Simulation summary

| Compound | Space group | Case | Functional | Mean atomic volume [Å^3/atom] | lab value |
|---|---|---|---|---|---|
| TcPO<sub>5</sub> | C2/c, #15 | - | DFT-r2SCAN | 14.3 | - |
| Ca2ZnHgAs2 | Cm | - | DFT-r2SCAN | 24.2 | - |
| InSn | P4/mmm, #123 | - | AM05 | 26.4 | - |
| Ti2SnO6 | P-31m | - | DFT-HSE06 | 10.7 | - |
| BaCa<sub>2</sub>MgSi<sub>2</sub>O<sub>8</sub> | P-3, #147 | - | DFT-r2SCAN | 12.4 | volume 12.38 Å³/atom (diffraction) |
| In4N2PSb | P3m1 | - | HSEsol | 21.3 | - |
| La<sub>5</sub>In<sub>2</sub>Sn<sub>2</sub> | Cmce, #64 | - | DFT-r2SCAN | 33.9 | - |
| potassium hexafluorogallate (K<sub>3</sub>GaF<sub>6</sub>) | I4/m, #87 | - | DFT-PBEsol | 16.1 | K3GaF6 (Fm-3m): volume 16.26 Å³/atom (diffraction) |
| NaTi<sub>3</sub>S<sub>6</sub> | R-3, #148 | - | DFT-r2SCAN | 21.5 | - |
| Na<sub>2</sub>HfI<sub>6</sub> | R-3, #148 | - | vdW-DF | 41.9 | - |
| thoreaulite (SnTa<sub>2</sub>O<sub>6</sub>) | - | - | r2SCAN+rVV10 | 12.8 | SnTa2O6 (Cc): volume 12.85 Å³/atom (diffraction) |
| ordered In<sub>0.5</sub>Al<sub>0.5</sub>N | Pmn2<sub>1</sub>, #31 | uniaxially strained by +0.8% along [010] | DFT-PBEsol | 12.7 | - |